DFT results

## L12 zirconium trialuminide (space group Pm-3m)
DFT-PBEsol results
direction-averaged Drude plasma frequency: 6.728 eV
ρ × λ (directional average): 9.467 10⁻¹⁶ Ω m²
Poisson's ratio ν_H in the Hill approximation: 0.232
longitudinal sound speed in the polycrystalline material: 6.945 km/s
polycrystalline shear wave velocity: 4.102 km/s
Debye temperature (elastic): 527.7 K
experiment: ZrAl3 (I4/mmm): Poisson's ratio = 0.19 (single crystal), Debye temperature = 575 K (from elastic constants, from measured room-temperature elastic constants)

## AuCuPd2Sn (space group P3m1)
DFT-PBEsol results
direction-averaged Drude plasma frequency: 6.253 eV
Drude ħω_p (ab-plane component): 6.558 eV
unscreened plasma frequency along c: 5.594 eV
ρ × λ (directional average): 9.925 10⁻¹⁶ Ω m²
product of resistivity and electron mean free path in the ab plane: 9.493 10⁻¹⁶ Ω m²
ρλ along the c-axis: 10.92 10⁻¹⁶ Ω m²

## Nb2Ta (space group Fd-3m)
DFT-r2SCAN results
direction-averaged Drude plasma frequency: 4.294 eV
ρ × λ (directional average): 12.96 10⁻¹⁶ Ω m²
Poisson's ratio ν_H in the Hill approximation: 0.357
longitudinal sound speed in the polycrystalline material: 4.955 km/s
polycrystalline shear wave velocity: 2.333 km/s
Debye temperature (elastic): 295.6 K

## Mo2NbW (space group Fm-3m)
DFT-r2SCAN results
direction-averaged Drude plasma frequency: 7.590 eV
ρ × λ (directional average): 7.504 10⁻¹⁶ Ω m²
Poisson's ratio ν_H in the Hill approximation: 0.305
longitudinal sound speed in the polycrystalline material: 5.896 km/s
polycrystalline shear wave velocity: 3.125 km/s
Debye temperature (elastic): 411.2 K